CdTe (at 1 GPa) was studied in DFT (PBEsol) (remark: without LO-TO splitting), where its highest phonon wavenumber at q = 0 (without LO–TO splitting) equals 147 cm⁻¹. Measurements on CdTe (F-43m) at ambient pressure find a highest zone-centre phonon of 141 cm⁻¹ (Raman scattering).
Within PET-OMAD-S (machine-learned potential), AlRu [P2$_{1}$3] (remark: without LO-TO splitting) is found to have a highest phonon wavenumber at q = 0 (without LO–TO splitting) of 397 cm⁻¹.
nickeline (NiAs) [P63/mmc] (+0.75% uniaxial strain along [0001]) was studied in DFT (PBEsol) (remark: without LO-TO splitting), where its highest phonon wavenumber at q = 0 (without LO–TO splitting) equals 289 cm⁻¹.
Cs2ZnF4 [I4/mmm] was studied in r2SCAN+rVV10 (remark: without LO-TO splitting), where its highest phonon wavenumber at q = 0 (without LO–TO splitting) equals 388 cm⁻¹.
cubic K$_{3}$Sb [Fm$\bar{3}$m] (at 1 GPa) was studied in DFT (LDA) (remark: without LO-TO splitting), where its highest phonon wavenumber at q = 0 (without LO–TO splitting) equals 130 cm⁻¹.
Within DFT (r2SCAN), AlSc$_{2}$ [P6$_{3}$/mmc] (remark: without LO-TO splitting) is found to have a highest phonon wavenumber at q = 0 (without LO–TO splitting) of 309 cm⁻¹.
Within r2SCAN+rVV10, TiNaCsSe$_{3}$ [Cmcm] (remark: without LO-TO splitting) is found to have a highest phonon wavenumber at q = 0 (without LO–TO splitting) of 378 cm⁻¹.
Within DFT (LDA), alpha-CsCl [Pm-3m] (remark: without LO-TO splitting) is found to have a highest phonon wavenumber at q = 0 (without LO–TO splitting) of 112 cm⁻¹. When CsCl (Pm-3m) is measured, the highest zone-centre phonon is 101 cm⁻¹ (film, far-infrared transmission).
Ta$_{3}$Si [Pm$\bar{3}$n] (on the lattice of V3Si) was studied in PET-OMAD-S (machine-learned potential) (remark: without LO-TO splitting), where its highest phonon wavenumber at q = 0 (without LO–TO splitting) equals 460 cm⁻¹.
Within DFT (PBEsol), Cu2InGaO4 [R-3m] (remark: without LO-TO splitting) is found to have a highest phonon wavenumber at q = 0 (without LO–TO splitting) of 724 cm⁻¹.
tetragonal BiOBr was studied in hybrid DFT (HSE06) (remark: without LO-TO splitting), where its highest phonon wavenumber at q = 0 (without LO–TO splitting) equals 499 cm⁻¹.
double perovskite TiMgLa$_{2}$O$_{6}$ was studied in DFT (r2SCAN) (remark: without LO-TO splitting), where its highest phonon wavenumber at q = 0 (without LO–TO splitting) equals 711 cm⁻¹. In experiments on TiMgLa2O6 (P21/c), the highest zone-centre phonon is 722.2 cm⁻¹ (powder, Raman).
CdHgS2 [R3m] was studied in DFT (PBEsol) (remark: without LO-TO splitting), where its highest phonon wavenumber at q = 0 (without LO–TO splitting) equals 291 cm⁻¹.
Cd2P2O7 [C2/m] was studied in DFT (r2SCAN) (remark: without LO-TO splitting), where its highest phonon wavenumber at q = 0 (without LO–TO splitting) equals 1090 cm⁻¹.
Within DFT (r2SCAN), Ti$_{5}$La$_{5}$NaO$_{18}$ [R3] (remark: without LO-TO splitting) is found to have a highest phonon wavenumber at q = 0 (without LO–TO splitting) of 805 cm⁻¹.
Within PET-OMAD-S (machine-learned potential), AlGaN$_{2}$ [R3m] (remark: without LO-TO splitting) is found to have a highest phonon wavenumber at q = 0 (without LO–TO splitting) of 702 cm⁻¹.